DFT results

Ag4CuCl5 in R3m, +2.4% biaxial strain in the (0001) plane, other dimensions held by GFN1-xTB (tight binding) → calculated bandgap energy 1.85 eV
BaMgMnTe3 in Cmcm by r2SCAN+rVV10 → calculated bandgap energy 1.56 eV
CsCl-type SrSe in Pm-3m by DFT-PBEsol → calculated bandgap energy 1.21 eV [measured: SrSe (Fm-3m): band gap = 3.81 eV (single crystal, optical spectra)]
NiAg2In in I4/mmm, on the lattice of AuAg2In by HISS → calculated bandgap energy 0.00 eV
gallium(III) antimonide (GaSb) by SOGGA11-X → calculated bandgap energy 2.04 eV [measured: band gap = 0.72 eV (sphalerite)]
W2RhAg in P4/mmm by rVV10 → calculated bandgap energy 0.00 eV
RaSr2S3 in P-3m1 by r2SCAN+rVV10 → calculated bandgap energy 2.66 eV
Hf4BN3 in Pm-3m by DFT-HSE06 → calculated bandgap energy 0.00 eV
SrPtO3 in Imma, +1% biaxial strain in the (100) plane by DFT-r2SCAN → calculated bandgap energy 0.43 eV
K3Na2AlGe2S8 in P1 by DFT-HSE06 → calculated bandgap energy 3.68 eV
Rh2In3 in P-3m1, -2.4% uniaxial strain along [0001], other dimensions held by DFT (LDA) → calculated bandgap energy 0.00 eV
V2B3 in Cmcm by DFT-r2SCAN → calculated bandgap energy 0.00 eV